DFT results

According to r2SCAN meta-GGA, ZnTiTeO6 (P-31c) (at 300 K) has a cubic forces at classical thermal displacements percent of harmonic of 13, a four phonon percent of heat carrying phonons scattering of 14 and a tunnelling percent of conductivity of 12.

According to r²SCAN+U, tetragonal perovskite PbVO3 (at 600 K) has a median free path (heat carriers) of 34 nm, a median speed (heat carriers) of 2.3 km/s and a median lifetime (heat carriers) of 16 ps.

According to DFT-LDA, Mn3Si2Te6 (manganese silicon telluride) (P-31c) (at 6 GPa) (remark: not the ground state) has a density of states within about 0.4 eV of the Fermi level of 0.700 states/eV per atom, a spin polarisation near the Fermi level of -22.26 % and a largest spin moment on one atom of 3.127 μB. As measured, Mn3Si2Te6 (P-31c) at ambient pressure has an ordered moment of 4.2 μB (single crystal, for Mn, 4 K, single-crystal neutron diffraction).

At the DFT-LDA level, ZrSiO4 (I41/amd) shows a calculated band gap of 4.8 eV. Measurements on it find a band gap of 6.5 eV (body-centred tetragonal, approximate).

According to r²SCAN+rVV10, MgGaAlTeSe3 (P1) (at 600 K) has a lattice thermal conductivity of 3.1 W/(m K), an isotopically pure lattice thermal conductivity of 3.1 W/(m K), a lattice thermal conductivity in 100 nm grains of 2.1 W/(m K), a lattice thermal diffusivity of 2.1 mm²/s, an isochoric heat capacity of 1.51 MJ/(m³ K) and a heat capacity weighted anharmonic linewidth percent of frequency of 2.1.

According to r2SCAN meta-GGA, epsilon-Cu3Sn (Pmmn) has a plasma energy of 7.5 eV, a root mean square Fermi speed of 1.10 ×10⁶ m/s, a coupling weighted logarithmic mean phonon energy of 12 meV, a coupling weighted root mean square phonon energy of 15 meV, a lambda times mean square phonon energy of 61 meV² and a phonon energy below which half of lambda lies of 13 meV.

At the AFQMC on the volume (against r²SCAN) level, CsSbO2 (C2/c) shows a correction by AFQMC to the volume of -4.1 %.

According to r2SCAN meta-GGA, K2Pb2Ge2O7 (P-3) has a highest polar longitudinal frequency of 902 cm-1.

According to r2SCAN meta-GGA, 119Sn Mössbauer spectroscopy of Mg1 Ni1 Sn6 Sr2 (P-3m1) has an isomer shift against CaSnO3 or SnO2 (Sn) of 2.26 mm/s, a quadrupole splitting (Sn) of -0.19 mm/s, a field gradient Vzz (Sn) of 2.04 ×10²¹ V/m² and a field gradient's asymmetry (Sn) of 0.82.

According to r2SCAN meta-GGA, Cu7 Ga3 Y2 (P2/m) has a states at the Fermi level per eV per atom of its element (Y 4d) of 0.74, a states at the Fermi level per eV per atom of its element (Cu 3d) of 0.11, a states at the Fermi level per eV per atom of its element (Ga 4s) of 0.038 and a states at the Fermi level per eV per atom of its element (Ga 4p) of 0.41.

According to r²SCAN with HSE06 band edges, F substituting for S in Ag2 In2 S5 Zn1 (Cm) (site 2a at 0.71 0 0.47, in the growth that favours it most) has a formation energy with Fermi level at valence band top (charge +1) of 0.34 eV and a formation energy with Fermi level at valence band top (charge -1) of 2.31 eV.

According to r²SCAN+rVV10, Pnma ZrPtGe(001) on Fm-3m CdO(100) has a shortest distance across of 2.01 Å and an interface dipole of 0.40 eV.

At the PBEsol+DMFT level, LaHfNi (P4/nmm) shows a largest lasting moment of a d shell in the paramagnet of 0.041 μB, a largest instantaneous moment of a d shell of 1.050 μB and a mass enhancement of the quasiparticles of 1.040.

At the r²SCAN+U level, NiAu2F8 (P21/c) (at 600 K) shows a cubic forces at classical thermal displacements percent of harmonic of 24, a four phonon percent of heat carrying phonons scattering of 26 and a tunnelling percent of conductivity of 37.

According to r²SCAN+rVV10, Np1 Rb3 Se6 U2 (C2/m) has an electron mass (along b) of 0.50 m_e, an electron mass (normal to the bc plane) of 0.57 m_e and an electron mass (along c) of 0.76 m_e.

At the r2SCAN meta-GGA level, Ba1 Ga1 In1 Mg2 (I4mm) shows a colour CIELAB (L*) of 80, a colour CIELAB (a*) of -1, a colour CIELAB (b*) of 9 and a colour CIELAB (C*) of 10.